DFT results

We ran HSE06 hybrid DFT on Cs2CdGeS4 (space group Fddd) and found that its calculated band gap is 3.64 eV. When MgZn2O3 (space group P3m1) (+3% biaxial strain in the (0001) plane) is calculated with CAM-B3LYP, the calculated band gap is 6.00 eV. When MgZn2O3 (alloy, P63mc) is measured, the band gap is 3.99 eV (film, optical transmission). When CaFeOS (space group P2_1) is calculated with PBEsol+DMFT, the calculated band gap is 2.25 eV. Experiment gives CaFeOS (polar hexagonal layered, CaZnOS type, P63mc) a band gap of 1.43 eV (powder, diffuse reflectance UV-visible spectroscopy). When a random alloy of Ni0.25Mg1.75GeO4 (space group Fd-3m) is calculated with HSE06 hybrid DFT, the calculated band gap is 4.50 eV. We ran HSE06 hybrid DFT on Sm2O3 (space group Immm) (remark: 4f levels left out) and found that its calculated band gap is 4.67 eV. As measured, Sm2O3 (cubic, Ia-3) has a band gap of 5.0 eV. When MoS3 (space group Imma) is calculated with DFT-LDA, the calculated band gap is 0.00 eV. When MgZnSnF6 (space group P312) is calculated with GW (G0W0@r²SCAN), the calculated band gap is 6.79 eV. We ran HLE16 on BaAl2SnO6 (space group R-3) and found that its calculated band gap is 4.95 eV. We ran HSE06 hybrid DFT on Ag3PS4 (space group Pmn21) (-0.5% biaxial strain in the (100) plane) and found that its calculated band gap is 2.34 eV. Measurements on unstrained Ag3PS4 (Pmn21) find a band gap of 2.43 eV (powder, diffuse reflectance). When AsSe (space group P2_1/c) (at 2 GPa) is calculated with ωB97X, the calculated band gap is 5.87 eV. Experiment gives AsSe (amorphous) at ambient pressure an optical gap of 2.0 eV (approximate). We ran HSE06 hybrid DFT on SrPd2Sb (space group R-3m) and found that its calculated band gap is 0.00 eV. When LiCr2F6 (space group Pc) is calculated with HSE06 hybrid DFT, the calculated band gap is 2.60 eV. When BiO2 (space group C2/c) (-2.4% uniaxial strain along [100]) is calculated with r²SCAN+rVV10, the calculated band gap is 1.62 eV. Experimentally, unstrained BiO2 (monoclinic, C2/c) has an optical gap of 2.0 eV (powder, UV-Vis diffuse reflectance). When β-Ga2Se3 (space group Cc) (+2% uniaxial strain along [001]) is calculated with HSE06 hybrid DFT, the calculated band gap is 2.10 eV. In experiments on unstrained Ga2Se3 (β, Cc), the band gap is 2.04 eV (77 K, indirect, electroabsorption). We ran mBEEF on V5Ru2Fe (space group I4/mmm) (-1% uniaxial strain along [001]) and found that its calculated band gap is 0.00 eV. When Rb2NpBr4Cl2 (space group C2/m) is calculated with r²SCAN+U, the calculated band gap is 2.23 eV.